Simulation summary

Measurements on Al2Ru (orthorhombic TiSi2 type, Fddd) at ambient pressure find a heat capacity of 62.01 J/(mol K) (ceramic, 300 K, laser flash).
Task: estimate the PET-OMAD-S (machine-learned potential) result for TiSi2-type Al2Ru (external pressure of 8 GPa).
Answer: min. optical phonon freq. at Γ (imag. as negative) 135.4 cm^-1, mean linear expansion coefficient α at 300 K 7.201 ppm/°C, Grüneisen parameter at 300 K 1.600, heat capacity at 300 K under constant pressure 64.02 J/(mol K) and entropy at 298.15 K 62.43 J/(mol K)

Task: estimate the r2SCAN+U result for Mo4La5O16 (P1).
Answer: lattice vibrational entropy at 50 K 48 J/(mol K), lattice vibrational entropy at 100 K 152 J/(mol K), lattice vibrational entropy at 200 K 370 J/(mol K), lattice vibrational entropy at 298 K 550 J/(mol K), lattice vibrational entropy at 600 K 932 J/(mol K) and lattice vibrational entropy at 1000 K 1240 J/(mol K)

Q: What does DFT-r2SCAN give for MgMoNi14 (P4/mmm)?
A: The hull distance is 39 meV atom⁻¹, the cohesive energy (E_coh) is 4.54 eV per atom, the total DOS at the Fermi energy is 0.94 per eV per atom, the bare electronic specific heat coefficient γ is 35.7 mJ/(mol K²) and the mass per unit volume is 8.84 g/cm³.

Q: What does DFT-r2SCAN give for CoMnSb (Fm-3m)?
A: The heat capacity Cv at 50 K is 17.7 J/(mol K), the heat capacity Cv at 100 K is 45.0 J/(mol K), the heat capacity Cv at 200 K is 64.8 J/(mol K), the heat capacity Cv at 298 K is 69.9 J/(mol K), the heat capacity Cv at 600 K is 73.5 J/(mol K) and the heat capacity Cv at 1000 K is 74.4 J/(mol K).

Task: estimate the DFT-r2SCAN result for rock-salt ScP (Fm-3m).
Answer: mean linear expansion coefficient α at 300 K 9.488 ppm/°C, Grüneisen parameter at 300 K 1.496, heat capacity at 300 K under constant pressure 44.84 J/(mol K) and entropy at 298.15 K 46.28 J/(mol K)

Q: What does PBEsol+DMFT give for the (101) facet of Co2PrB2 (I4/mmm) (6.6 Å thick layer)?
A: The electronic heat capacity coefficient is 13.745 mJ/(mol K²).

Q: What does DFT-r2SCAN give for RuSrSi (P4/nmm)?
A: The hull distance is 0.0 meV atom⁻¹, the cohesive energy (E_coh) is 4.90 eV per atom, the total DOS at the Fermi energy is 0.28 per eV per atom, the bare electronic specific heat coefficient γ is 1.98 mJ/(mol K²) and the mass per unit volume is 4.70 g/cm³.

Task: estimate the PBEsol+DMFT result for In2Ni3As (R-3m) (on the lattice of Mg2Ni3As).
Answer: electronic heat capacity coefficient 6.300 mJ/(mol K²)

Task: estimate the harmonic phonons in HSE06 (as a correction to r2SCAN's, with PBEsol+U's Born charges) result for W2GdRbO8 (C2/c).
Answer: S_vib (298 K, HSE06) 265 J/(mol K), HSE06 harmonic constant-volume heat capacity CV at 298 K 227 J/(mol K), first phononic band gap edge ratio ω_top/ω_bottom from HSE06 (1 when there is no gap) 1.06, highest Γ-point phonon frequency without LO-TO splitting (HSE06) 965 cm^-1, largest imaginary phonon frequency (HSE06, given as negative, 0 if none) 0 cm^-1 and lowest zone-center optical phonon frequency (HSE06, imaginary shown as negative) 67 cm^-1

Q: What does DFT-r2SCAN give for Zn6PtIr (Fmmm)?
A: The hull distance is 103 meV atom⁻¹, the cohesive energy (E_coh) is 2.96 eV per atom, the total DOS at the Fermi energy is 0.31 per eV per atom, the bare electronic specific heat coefficient γ is 5.92 mJ/(mol K²), the mass per unit volume is 11.53 g/cm³ and the formation energy per atom including spin-orbit coupling is -0.241 eV per atom.

When C (graphite, P63/mmc) is measured, the Sommerfeld coefficient is 0.0138 mJ/(mol K²) and the density is 2.27 g/cm³ (293 K, crystal density). When C (phase not stated) is measured, the cohesive energy is 7.39 eV per atom.
Q: What does r2SCAN+rVV10 give for carbon (C) (R-3m)?
A: The hull distance is 6 meV atom⁻¹, the cohesive energy (E_coh) is 7.70 eV per atom, the total DOS at the Fermi energy is 0.011 per eV per atom, the bare electronic specific heat coefficient γ is 0.03 mJ/(mol K²) and the mass per unit volume is 2.22 g/cm³.

Task: estimate the PET-OMAD-S (machine-learned potential) result for Sr3SeTe2 (P-3m1).
Answer: min. optical phonon freq. at Γ (imag. as negative) 66.12 cm^-1, mean linear expansion coefficient α at 300 K 14.34 ppm/°C, in-plane (⊥ c) coefficient of linear thermal expansion at 300 K 15.15 ppm/°C, linear thermal expansion coefficient parallel to the c axis at 300 K 12.72 ppm/°C, Grüneisen parameter at 300 K 1.323 and heat capacity at 300 K under constant pressure 148.98 J/(mol K)

Q: What does r2SCAN+rVV10 give for amorphous Al67Si18Bi15 oxide (remark: a learned potential made the glass)?
A: The phonon entropy Sph (T = 300 K) is 1.86 k_B per atom and the zero-point energy per atom is 87.8 meV atom⁻¹.

Q: What does DFT-r2SCAN give for CuPt3Sc4 (Pm)?
A: The hull distance is 19 meV atom⁻¹, the cohesive energy (E_coh) is 5.70 eV per atom, the total DOS at the Fermi energy is 0.59 per eV per atom, the bare electronic specific heat coefficient γ is 11.12 mJ/(mol K²), the mass per unit volume is 9.36 g/cm³ and the formation energy per atom including spin-orbit coupling is -1.056 eV per atom.

Q: What does DFT-r2SCAN give for HfNbCu2Si4 (P4mm)?
A: The hull distance is 4 meV atom⁻¹, the cohesive energy (E_coh) is 5.37 eV per atom, the total DOS at the Fermi energy is 0.17 per eV per atom, the bare electronic specific heat coefficient γ is 3.20 mJ/(mol K²), the mass per unit volume is 7.31 g/cm³ and the formation energy per atom including spin-orbit coupling is -0.464 eV per atom.

Q: What does PBEsol+DMFT give for Ti6ZrHfN8 (Fmmm)?
A: The electronic heat capacity coefficient is 19.17 mJ/(mol K²).

Q: What does PBEsol+DMFT at 600 K with a fixed double counting give for Ni9Hf2Ge (P4/mmm)?
A: The magnetic-ion character at the poorer band edge in DMFT, set to 0 if gapless or if a wide band determines the gap is 0.00 % and the electronic heat capacity coefficient by DMFT is 7 mJ/(mol K²).

Q: What does DFT-r2SCAN give for InPtSc (P-62m)?
A: The lattice vibrational entropy at 50 K is 17.1 J/(mol K), the lattice vibrational entropy at 100 K is 47.1 J/(mol K), the lattice vibrational entropy at 200 K is 90.6 J/(mol K), the lattice vibrational entropy at 298 K is 118.8 J/(mol K), the lattice vibrational entropy at 600 K is 170.1 J/(mol K) and the lattice vibrational entropy at 1000 K is 208.2 J/(mol K).

Task: estimate the PBEsol+DMFT result for RuMoNb2 (Fm-3m).
Answer: electronic heat capacity coefficient 5.676 mJ/(mol K²)

Q: What does DFT-r2SCAN give for Mg2Ag3SbO6 (P3112)?
A: The heat capacity Cv at 50 K is 50 J/(mol K), the heat capacity Cv at 100 K is 103 J/(mol K), the heat capacity Cv at 200 K is 187 J/(mol K), the heat capacity Cv at 298 K is 234 J/(mol K), the heat capacity Cv at 600 K is 280 J/(mol K) and the heat capacity Cv at 1000 K is 292 J/(mol K).

Q: What does DFT-r2SCAN give for ZnAu2Ba (Pnma)?
A: The hull distance is 67 meV atom⁻¹, the cohesive energy (E_coh) is 3.18 eV per atom, the total DOS at the Fermi energy is 0.43 per eV per atom, the bare electronic specific heat coefficient γ is 4.12 mJ/(mol K²), the mass per unit volume is 10.43 g/cm³ and the formation energy per atom including spin-orbit coupling is -0.586 eV per atom.

Task: estimate the PBEsol+DMFT result for the (100) facet of Ni2Pt4Co3 (C2/m) (7.8 Å thick layer).
Answer: electronic heat capacity coefficient 226.98 mJ/(mol K²)

Q: What does DFT-r2SCAN give for AlMg14CuO16 (Pmmm)?
A: The lattice vibrational entropy at 50 K is 10 J/(mol K), the lattice vibrational entropy at 100 K is 61 J/(mol K), the lattice vibrational entropy at 200 K is 259 J/(mol K), the lattice vibrational entropy at 298 K is 467 J/(mol K), the lattice vibrational entropy at 600 K is 941 J/(mol K) and the lattice vibrational entropy at 1000 K is 1328 J/(mol K).

Q: What does DFT-r2SCAN give for Pd7Ru (Fm-3m)?
A: The hull distance is 89 meV atom⁻¹, the cohesive energy (E_coh) is 4.29 eV per atom, the total DOS at the Fermi energy is 1.34 per eV per atom, the bare electronic specific heat coefficient γ is 25.20 mJ/(mol K²) and the mass per unit volume is 11.79 g/cm³.